{"formula": "monoclinic AlPS4", "sg": "C2/m", "case": "V(S)^{0} center (3-fold site), supercell size: 48 atoms", "xc": "HSE06+D3(BJ)", "calculated largest energy gap near the Fermi level [eV]": 2.736, "calculated HOMO-LUMO energy gap ΔEHL [eV]": 2.736}
{"formula": "triclinic U2SiGeO7N", "sg": "P1", "case": "pair in the close arrangement", "xc": "HSE06", "remark": "doubtful", "calculated largest energy gap near the Fermi level [eV]": 0.985}
{"formula": "SnS2", "sg": "I-42d", "case": "Sb substituting for Sn, 1 in 10", "observed": "undoped SnS2 (hexagonal, P-3m1): band gap = 2.3 eV", "xc": "GW (G0W0 from r2SCAN)", "calculated largest energy gap near the Fermi level [eV]": 1.391, "calculated HOMO-LUMO energy gap ΔEHL [eV]": 1.234}
{"formula": "orthorhombic RbKAuAs", "sg": "Ama2", "xc": "r2SCAN+rVV10", "calculated largest energy gap near the Fermi level [eV]": 1.254, "calculated HOMO-LUMO energy gap ΔEHL [eV]": 1.254}
{"formula": "SnPS3", "sg": "P21/c", "case": "Te substituting for P, 1 in 8", "xc": "DD-RSH-CAM", "remark": "doubtful", "calculated largest energy gap near the Fermi level [eV]": 1.326}
{"formula": "monoclinic W4MoS7Se3", "sg": "Cm", "xc": "PBEsol", "calculated largest energy gap near the Fermi level [eV]": 1.016, "calculated HOMO-LUMO energy gap ΔEHL [eV]": 1.016}
{"formula": "wolframite-type MgWO4", "sg": "P2/c", "observed": "band gap = 4.06 eV (wolframite, monoclinic)", "xc": "DD-RSH-CAM", "calculated largest energy gap near the Fermi level [eV]": 6.256, "calculated HOMO-LUMO energy gap ΔEHL [eV]": 6.256}
{"formula": "rhombohedral Sr2RuAgO6", "sg": "R3", "xc": "HSE06", "calculated largest energy gap near the Fermi level [eV]": 0.964, "calculated HOMO-LUMO energy gap ΔEHL [eV]": 0.964, "largest atomic spin magnetic moment [μ_B]": 1.495}
{"formula": "tetragonal Sr8Bi4OF2", "sg": "I4/mmm", "xc": "DD-RSH-CAM", "calculated largest energy gap near the Fermi level [eV]": 1.574, "calculated HOMO-LUMO energy gap ΔEHL [eV]": 1.574}
{"formula": "trigonal Cd5ZnSe5Te", "sg": "P3", "xc": "HSE06", "calculated largest energy gap near the Fermi level [eV]": 1.503, "calculated HOMO-LUMO energy gap ΔEHL [eV]": 1.503}
{"formula": "ZnTiN2", "sg": "I-42d", "case": "neutral Ti vacancy, 40-atom cell", "xc": "HSE06", "remark": "doubtful", "calculated largest energy gap near the Fermi level [eV]": 1.364}
{"formula": "monoclinic In5Al3As8", "sg": "Cm", "xc": "PBEsol0", "calculated largest energy gap near the Fermi level [eV]": 1.686, "calculated HOMO-LUMO energy gap ΔEHL [eV]": 1.686}
{"formula": "rhombohedral Ba2NH", "sg": "R3m", "case": "H(i)^{0} center, supercell size: 28 atoms", "xc": "HSE06", "calculated largest energy gap near the Fermi level [eV]": 2.121, "calculated HOMO-LUMO energy gap ΔEHL [eV]": 0.000}
{"formula": "orthorhombic Rb2ZnTe2", "sg": "Ibam", "xc": "HSE06", "calculated largest energy gap near the Fermi level [eV]": 2.859, "calculated HOMO-LUMO energy gap ΔEHL [eV]": 2.859}
{"formula": "rhombohedral Mg2Co3CuO8", "sg": "R3m", "xc": "r2SCAN0", "remark": "doubtful", "calculated largest energy gap near the Fermi level [eV]": 2.273}
{"formula": "rhombohedral ZnSiN2", "sg": "R3m", "case": "Si(Zn)^{0} center, supercell size: 28 atoms", "xc": "DD-RSH-CAM", "calculated largest energy gap near the Fermi level [eV]": 2.732, "calculated HOMO-LUMO energy gap ΔEHL [eV]": 2.732}